Computed values

When cubic AlIrRuSc (No. 216) is calculated with DFT (r2SCAN), the E_above_hull is 51 meV atom⁻¹, the energy of cohesion is 6.14 eV per atom, the electronic DOS g(EF) is 0.63 per eV per atom, the γ_band is 5.92 mJ/(mol K²), the mass density is 10.21 g cm⁻³ and the E_form (SOC) is -0.870 eV per atom.

When orthorhombic CuSbSe (No. 31) is calculated with DFT (r2SCAN), the E_above_hull is 62 meV atom⁻¹, the energy of cohesion is 3.09 eV per atom, the electronic DOS g(EF) is 0.34 per eV per atom, the γ_band is 2.40 mJ/(mol K²), the mass density is 6.84 g cm⁻³ and the E_form (SOC) is -0.105 eV per atom.

When orthorhombic ZnFe2Ti2 (No. 71) is calculated with DFT (r2SCAN), the E_above_hull is 243 meV atom⁻¹, the energy of cohesion is 4.03 eV per atom, the electronic DOS g(EF) is 0.81 per eV per atom, the γ_band is 9.50 mJ/(mol K²) and the mass density is 6.34 g cm⁻³.

When tetragonal GaNi14Ti (No. 123) is calculated with DFT (r2SCAN), the E_above_hull is 45 meV atom⁻¹, the energy of cohesion is 4.69 eV per atom, the electronic DOS g(EF) is 1.09 per eV per atom, the γ_band is 41.1 mJ/(mol K²) and the mass density is 8.94 g cm⁻³.

We ran DFT (r2SCAN) on monoclinic Ti2PuLi3S6 (No. 12) and found that its E_above_hull is 40 meV atom⁻¹, its energy of cohesion is 4.61 eV per atom, its electronic DOS g(EF) is 0.21 per eV per atom, its γ_band is 6.0 mJ/(mol K²), its mass density is 4.25 g cm⁻³ and its E_form (SOC) is -1.692 eV per atom.

We ran DFT (r2SCAN) on Cs4Ag3CaF12 (Im-3m) and found that its E_above_hull is 30 meV atom⁻¹, its energy of cohesion is 3.67 eV per atom, its electronic DOS g(EF) is 0.13 per eV per atom, its γ_band is 6.2 mJ/(mol K²) and its mass density is 5.27 g cm⁻³.

When CaMg2Pd2As2 (R-3m) is calculated with DFT (r2SCAN), the E_above_hull is 115 meV atom⁻¹, the energy of cohesion is 3.59 eV per atom, the electronic DOS g(EF) is 0.21 per eV per atom, the γ_band is 3.43 mJ/(mol K²) and the mass density is 5.71 g cm⁻³.

When Hf2Al3Ge3 (P-4m2) is calculated with DFT (r2SCAN), the E_above_hull is 78 meV atom⁻¹, the energy of cohesion is 4.72 eV per atom, the electronic DOS g(EF) is 0.40 per eV per atom, the γ_band is 7.52 mJ/(mol K²), the mass density is 8.00 g cm⁻³ and the E_form (SOC) is -0.327 eV per atom.

When orthorhombic Rh2Ca3Ge2 (No. 57) is calculated with DFT (r2SCAN), the E_above_hull is 0.0 meV atom⁻¹, the energy of cohesion is 4.36 eV per atom, the electronic DOS g(EF) is 0.35 per eV per atom, the γ_band is 5.74 mJ/(mol K²) and the mass density is 5.21 g cm⁻³.

When hexagonal In3ZnCa3Ge2 (No. 189) is calculated with DFT (r2SCAN), the E_above_hull is 36 meV atom⁻¹, the energy of cohesion is 3.08 eV per atom, the electronic DOS g(EF) is 0.31 per eV per atom, the γ_band is 6.66 mJ/(mol K²) and the mass density is 5.28 g cm⁻³.

We ran DFT (r2SCAN) on tetragonal Al4Ga4Fe4Sc (No. 139) and found that its E_above_hull is 7 meV atom⁻¹, its energy of cohesion is 4.04 eV per atom, its electronic DOS g(EF) is 0.49 per eV per atom, its γ_band is 14.9 mJ/(mol K²) and its mass density is 5.87 g cm⁻³.

In experiments on AlYb2Si2 (P4/mbm), the Sommerfeld coefficient is 220 mJ/(mol K²) (below 8 K, from the heat capacity, on a single crystal, or 182 by another analysis of the same data). When tetragonal AlYb2Si2 (No. 127) is calculated with DFT (r2SCAN), the E_above_hull is 0.0 meV atom⁻¹, the energy of cohesion is 4.05 eV per atom, the electronic DOS g(EF) is 0.92 per eV per atom, the γ_band is 10.90 mJ/(mol K²), the mass density is 7.15 g cm⁻³ and the E_form (SOC) is -0.677 eV per atom.

When Mg8Ir2Zn (C2/m) is calculated with DFT (r2SCAN), the E_above_hull is 55 meV atom⁻¹, the energy of cohesion is 2.92 eV per atom, the electronic DOS g(EF) is 0.25 per eV per atom, the γ_band is 6.5 mJ/(mol K²), the mass density is 5.36 g cm⁻³ and the E_form (SOC) is -0.232 eV per atom.

When tetragonal Cu2BaSi2 (No. 139) is calculated with DFT (r2SCAN), the E_above_hull is 94 meV atom⁻¹, the energy of cohesion is 4.09 eV per atom, the electronic DOS g(EF) is 0.40 per eV per atom, the γ_band is 4.70 mJ/(mol K²) and the mass density is 5.65 g cm⁻³.

We ran DFT (r2SCAN) on tetragonal Cu2La3 (No. 127) and found that its E_above_hull is 59 meV atom⁻¹, its energy of cohesion is 3.99 eV per atom, its electronic DOS g(EF) is 1.06 per eV per atom, its γ_band is 12.50 mJ/(mol K²) and its mass density is 6.71 g cm⁻³.

We ran r2SCAN+rVV10 on K2Hg2Br5 (C2/m) and found that its E_above_hull is 103 meV atom⁻¹, its energy of cohesion is 2.27 eV per atom, its electronic DOS g(EF) is 0.07 per eV per atom, its γ_band is 1.53 mJ/(mol K²), its mass density is 4.84 g cm⁻³ and its E_form (SOC) is -1.071 eV per atom.

When monoclinic IrLaO4 (No. 14) is calculated with DFT (r2SCAN), the E_above_hull is 37 meV atom⁻¹, the energy of cohesion is 5.79 eV per atom, the electronic DOS g(EF) is 0.25 per eV per atom, the γ_band is 3.60 mJ/(mol K²), the mass density is 8.24 g cm⁻³ and the E_form (SOC) is -2.078 eV per atom.

When CrPd15Sn4 (P4/mmm) is calculated with DFT (r2SCAN), the E_above_hull is 12 meV atom⁻¹, the energy of cohesion is 4.32 eV per atom, the electronic DOS g(EF) is 0.44 per eV per atom, the γ_band is 20.6 mJ/(mol K²), the mass density is 11.17 g cm⁻³ and the E_form (SOC) is -0.415 eV per atom.

When monoclinic UY2EuN4 (No. 11) is calculated with DFT (r2SCAN), the E_above_hull is 34 meV atom⁻¹, the energy of cohesion is 6.10 eV per atom, the electronic DOS g(EF) is 0.33 per eV per atom, the γ_band is 6.32 mJ/(mol K²), the mass density is 8.58 g cm⁻³ and the E_form (SOC) is -1.742 eV per atom.

When monoclinic Co2Fe8Ge (No. 12) is calculated with DFT (r2SCAN), the E_above_hull is 53 meV atom⁻¹, the energy of cohesion is 4.67 eV per atom, the electronic DOS g(EF) is 0.49 per eV per atom, the γ_band is 12.6 mJ/(mol K²) and the mass density is 8.17 g cm⁻³.

When triclinic NpTl2CsI8 (No. 2) is calculated with r2SCAN+U, the E_above_hull is 28 meV atom⁻¹, the electronic DOS g(EF) is 0.05 per eV per atom, the γ_band is 1.4 mJ/(mol K²), the mass density is 5.53 g cm⁻³ and the Fermi-level DOS including spin-orbit effects is 0.06 per eV per atom.

When tetragonal Ga3Pt4MnLa2 (No. 115) is calculated with DFT (r2SCAN), the E_above_hull is 25 meV atom⁻¹, the energy of cohesion is 5.24 eV per atom, the electronic DOS g(EF) is 0.64 per eV per atom, the γ_band is 15.0 mJ/(mol K²), the mass density is 11.26 g cm⁻³ and the E_form (SOC) is -0.996 eV per atom.

We ran DFT (r2SCAN) on tetragonal Zn12Ti (No. 139) and found that its E_above_hull is 20 meV atom⁻¹, its energy of cohesion is 1.78 eV per atom, its electronic DOS g(EF) is 0.21 per eV per atom, its γ_band is 6.4 mJ/(mol K²) and its mass density is 7.41 g cm⁻³.

We ran DFT (r2SCAN) on monoclinic PdRh3B2 (No. 12) and found that its E_above_hull is 38 meV atom⁻¹, its energy of cohesion is 5.76 eV per atom, its electronic DOS g(EF) is 0.60 per eV per atom, its γ_band is 8.52 mJ/(mol K²) and its mass density is 9.95 g cm⁻³.